monoclinic ordered Pd$_{4}$Te$_{0.5}$Se$_{0.5}$ (C2)
functional: PET-MAD-S 1.6 (machine-learned potential)
average volume per atom: 16.1 Å³ per atom

rhombohedral Sr$_{2}$IrGa (R3m)
functional: r2SCAN+rVV10
avg. Bader vol. (Sr): 35.9 Å³
avg. Bader vol. (Ir): 36.7 Å³
avg. Bader vol. (Ga): 21.2 Å³

C4H10Br2CuN10 (P-1), at 8 GPa
functional: HSE06+D3(BJ)
magnetic moment per atom: 0.04 μ_B/atom

monoclinic ordered SnS$_{0.75}$Se$_{0.25}$ (C2/m)
functional: PBEsol
frequency of the highest optical mode at Γ in the computed cell: 205.2 cm⁻¹

HfO2 (Pca21), F on O's site next to Sc on Hf's site
functional: PBE0
transition level ε(+/0) measured from the VBM: 0.87 eV
transition level ε(0/2-) measured from the VBM: 6.04 eV

HoPO4 (I41/amd), (110) surface, ending in 2 O over HoP
functional: r2SCAN
remark: 4f levels left out
occupied surface-state energy relative to the VBM: 0.49 eV
surface LUMO depth below the bulk conduction band minimum: 0.84 eV
azimuthally averaged tensile surface stress: 2.1 N/m

monoclinic AuSnP$_{2}$ (C2/m)
functional: r2SCAN
avg. Bader vol. (Au): 22.5 Å³
avg. Bader vol. (Sn): 21.7 Å³
avg. Bader vol. (P): 19.8 Å³

hexagonal LiGdAu$_{2}$ (P6$_{3}$/mmc)
functional: r2SCAN
avg. Bader vol. (Li): 3.5 Å³
avg. Bader vol. (Gd): 18.5 Å³
avg. Bader vol. (Au): 29.9 Å³

orthorhombic Y$_{3}$Mg$_{2}$Ni$_{2}$ (Cmmm)
functional: r2SCAN
ħω_p: 2.89 eV
rms electron group velocity at E$_{F}$: 3.58 ×10⁵ m/s
bulk resistivity × electron mean free path: 23.7 ×10⁻¹⁶ Ω m²
lowest plasma frequency ω$_{p}$: 2.28 eV
maximum plasma frequency: 3.25 eV
resistivity–mean free path product along the best axis: 18.8 ×10⁻¹⁶ Ω m²

orthorhombic CaZr$_{2}$TeO$_{8}$ (Cmmm), antimony atom occupying a tellurium lattice site, under the most favorable growth conditions for the defect
functional: r2SCAN with HSE06 band edges
remark: further charges may be stable
formation energy at the VBM for charge state 0: 1.72 eV
formation energy at the VBM for charge state -1: 2.66 eV

tetragonal LaZn$_{2}$Ga$_{2}$ (P4/nmm)
functional: r2SCAN
(ρλ)_max (worst transport axis): 21.3 ×10⁻¹⁶ Ω m²

orthorhombic NbW$_{3}$Mo$_{4}$ (Pmmm)
functional: r2SCAN
ε$_{1}$ at 633 nm: -1.6
imaginary part of the dielectric constant at a wavelength of 633 nm: 24

hexagonal MgB$_{2}$(10-10)/tetragonal BaAu$_{2}$O$_{4}$(112) junction
functional: r2SCAN+rVV10
remark: this method failed a lab check: work of separation
work of separation: 4.60 J/m^2

tetragonal EuRhGe$_{3}$ (I4mm)
functional: r2SCAN
density of states at the Fermi level: 0.48 per eV per atom

orthorhombic VWB$_{2}$ (Amm2)
functional: PET-OMat-S (machine-learned potential)
Voigt–Reuss–Hill shear modulus: 208.3 GPa
isotropic Young's modulus in the Voigt–Reuss–Hill (VRH) scheme: 505.8 GPa
Poisson's ratio from the Hill-averaged bulk and shear moduli: 0.214
polycrystalline longitudinal sound velocity: 7.256 km/s
transverse elastic wave velocity in the polycrystal: 4.377 km/s
elastic Debye temperature θ$_{D}$: 673.6 K

orthorhombic technetium(IV) chloride (Pbca)
functional: r2SCAN+rVV10
technetium phonon band centre: 192 cm⁻¹
chlorine phonon band centre: 197 cm⁻¹

Ti2Nb3Co4CuGe5 (I-4m2), temperature: 300
functional: Boltzmann equation in r2SCAN
average κ$_{L}$ (r2SCAN, 300 K): 19.0 W/mK
lowest principal lattice thermal conductivity at room temperature from the phonon Boltzmann equation with r2SCAN force constants: 12.81 W/mK
max-to-min anisotropy ratio of the phonon thermal conductivity at room temperature from r²SCAN BTE calculations: 1.73
mean relative phonon linewidth at room temperature (BTE, r2SCAN): 0.37 %
r2SCAN BTE coherent share of κ$_{lat}$ at room temperature: 1.60 %

hexagonal Sn$_{5}$Bi (P6/mmm)
functional: r2SCAN
reflection dip wavelength λ$_{dip}$: 610 nm
reflectance at the dip: 78 %

Cu3Al (P4/mmm)
functional: r2SCAN
elastic stiffness C11: 167 GPa
elastic stiffness C12: 152 GPa
elastic stiffness C13: 138 GPa
elastic stiffness C33: 174 GPa
elastic stiffness C44: 98.4 GPa
elastic stiffness C66: 104 GPa

tetragonal NbNi$_{4}$Al$_{5}$ (P4/mmm)
functional: r2SCAN
first-neighbor distance r(Ni–Al): 2.47 angstrom
first-neighbor distance r(Nb–Nb): 2.86 angstrom

wolframite-type nickel(II) molybdate, biaxially strained by -3% in the (001) plane
functional: HSE06
remark: not the ground state; without LO-TO splitting
highest Γ-point phonon frequency: 920 cm⁻¹
observed: unstrained NiMoO4 (P2/c): highest zone-centre phonon = 852 cm⁻¹ (polycrystal, 295 K, Raman spectroscopy)

tetragonal PtNi$_{2}$Cu$_{5}$ (I4/mmm), (100) surface, 3.6 Å slab
functional: HSE06
DOS near E$_{F}$ (about ±0.2 eV): 0.225 states/eV per atom
spin polarization near the Fermi level: -6.22 %
maximum spin magnetic moment on a single atom: 0.987 μ_B

triclinic Fe$_{2}$Cl$_{13}$ (P-1)
functional: r2SCAN+U+rVV10
calculated band gap: 0.17 eV

CsAlBr4 (Pnma), (001) surface, atoms: as cut
functional: r2SCAN+rVV10
surface semi-local DFT ionization potential (IP): 7.14 eV
surface semi-local DFT electron affinity (EA): 2.10 eV